DFT results

triclinic Ti2VO3(PO4) (No. 1) was studied in HSE06, where its computed least direct gap equals 2.06 eV.
cubic La4PdGa12 (No. 229) was studied in r2SCAN, where its reflectance (450 nm) equals 64 %, its reflectance (550 nm) equals 70 %, its reflectance (633 nm) equals 67 % and its reflectance (650 nm) equals 67 %.
trigonal Ca9Sn3N2 (No. 164) was studied in r2SCAN, where its electrons per atom (filled shells, Sn 5s) equals 1.7, its band centre from the Fermi level (filled shells, Sn 5s) equals -6.41 eV, its electrons per atom (filled shells, Sn 5p) equals 4.3, its band centre from the Fermi level (filled shells, Sn 5p) equals -0.88 eV, its electrons per atom (filled shells, N 2p) equals 4.9 and its band centre from the Fermi level (filled shells, N 2p) equals -1.92 eV.
In experiments on unstrained CsAuF6 (R-3), c = 8 Å (powder XRD). rhombohedral CsAuF6 (No. 148) (ε_biax = -3% in the (10-10) plane) was studied in r2SCAN, where its lattice constant c equals 7.732 Å, its density equals 5.397 g/cm³, its mean distance to the nearest neighbour equals 2.051 Å, its shortest distance from F to its first shell of neighbours equals 1.909 Å, its longest distance from F to its first shell of neighbours equals 1.911 Å and its strain normal to the (10-10) plane equals 1.937 %.
1L-TiS3 in contact with ZrTe2 was studied in r2SCAN+rVV10 with HSE06 band edges (remark: this method failed a lab check: a barrier's change between two contacts, against spectra), where its electron barrier equals 0.413 eV and its hole barrier equals 0.702 eV.
Within r2SCAN, orthorhombic Hf2TaCo2 (No. 71) is found to have an elastic constant (C44) of 37.2 GPa, an elastic constant (C55) of 45.0 GPa and an elastic constant (C66) of 49.1 GPa.
Within PBEsol, hexagonal Nb2Mo3N5 (No. 187) is found to have a lowest optical phonon at the zone centre (negative if imaginary) of 95.15 cm⁻¹, a resistivity from phonons at 300 K (in the basal plane) of 42.93 μΩ cm, a resistivity from phonons at 300 K (along c) of 60.50 μΩ cm, an electron-phonon coupling constant λ of 0.918 and an electrons' mean free path at 300 K of 2.907 nm.
monoclinic C12H8O2N4 (No. 12) was studied in r2SCAN+rVV10, where its bulk modulus equals 17 GPa.
monoclinic Mg2Au2Ga (No. 12) was studied in PET-OMat-S (machine-learned potential), where its highest zone-centre vibration of the computed cell equals 257.2 cm⁻¹.
Li2ZnSnS4 (Pc) was studied in r2SCAN (remark: no self-trapped carrier was found), where its hole self-trapping energy equals 0.00 eV.
Within r2SCAN+rVV10, tetragonal SmOBr (No. 129) (at 300 kelvin) is found to have a lattice thermal conductivity (a) of 9.1 W/(m K), a lattice thermal conductivity (b) of 9.1 W/(m K) and a lattice thermal conductivity (c) of 1.4 W/(m K).
monoclinic KNa2PO2S2 (No. 5) was studied in r2SCAN, where its energy above hull equals 35 meV/atom, its cohesive energy equals 3.99 eV/atom and its density equals 2.24 g/cm³.